When the As1 Ga4 Sb3 (210) surface (P-43m, cubic) (terminated by Ga over 2 Sb, from the bulk band edges) is calculated with r²SCAN+rVV10, the conduction band minimum below the vacuum level is 4.43 eV.
When a sheet of HgPtCl6 (C2/m) (2 layers) is calculated with r2SCAN meta-GGA, the conduction band minimum below the vacuum level is 5.41 eV.
We ran rVV10 on a sheet of Zr2SSe3 (Pmn21) (2 layers) (remark: doubtful) and found that its conduction band minimum below the vacuum level is 5.30 eV.
When the Br2 Cs1 (110) surface (I4/mmm, tetragonal) (thickness t = 13.8 Å) is calculated with MS1, the conduction band minimum below the vacuum level is 3.09 eV.
When a (100) slab of hardystonite (Ca2ZnSi2O7) (terminated by O over Ca, from the bulk band edges) is calculated with r2SCAN meta-GGA, the conduction band minimum below the vacuum level is 2.70 eV.
We ran vdW-DF on a sheet of Hf5SSe9 (Cm) (1 layer) and found that its conduction band minimum below the vacuum level is 4.90 eV.
We ran r²SCAN+rVV10 on the (0001) surface of BaCaAg2As2 (P-3m1) (ending in half a plane of Ba over As, from the bulk band edges) (remark: The ionisation energy lies outside the usual range, so it may be wrong) and found that its conduction band minimum below the vacuum level is 1.12 eV.
We ran optPBE-vdW on the (11-20) surface of KBrF6 (R-3m) (11.5 Å film) and found that its conduction band minimum below the vacuum level is 4.54 eV.
When the (100) surface of KMgPO4·H2O (Pmn21) (ending in O over H, from the bulk band edges) is calculated with r2SCAN meta-GGA, the conduction band minimum below the vacuum level is 0.94 eV.
We ran DFT (PBEsol) on the Al2 C1 S1 (110) surface (I-42d, tetragonal) (thickness t = 7.1 Å) and found that its conduction band minimum below the vacuum level is 3.80 eV.
When the (100) surface of Si (Fd-3m) is measured, the surface electron affinity is 3.83 eV ((100) face, angle-resolved UPS). We ran HSE06 hybrid DFT on the diamond cubic silicon (100) surface (Fd-3m, cubic) (terminated by Si over Si, from the bulk band edges) and found that its conduction band minimum below the vacuum level is 4.23 eV.
We ran r2SCAN meta-GGA on the (100) surface of BaCaCoN2 (C2/m) (ending in N over Ba, from the bulk band edges) (remark: The ionisation energy lies outside the usual range, so it may be wrong) and found that its conduction band minimum below the vacuum level is 1.25 eV.
When a (011) slab of MgB7 (magnesium heptaboride) (Imma, orthorhombic) (terminated by 2 B over MgB2, from the bulk band edges) is calculated with HSE06 hybrid DFT, the conduction band minimum below the vacuum level is 3.62 eV.
When the vacancy-ordered double perovskite cesium tin(IV) chloride (111) surface (terminated by CsCl3 over Sn, from the bulk band edges) is calculated with r²SCAN+rVV10, the conduction band minimum below the vacuum level is 4.01 eV.
When the (111) surface of CuIrF6 (P-1) (ending in half a plane of F over 2 F and CuIr, from the bulk band edges) is calculated with r2SCAN meta-GGA, the conduction band minimum below the vacuum level is 7.13 eV.
When the (010) surface of Ge2Si5C (Cm) (3.7 Å film) is calculated with r²SCAN+D3(BJ)+SOC, the conduction band minimum below the vacuum level is 4.59 eV.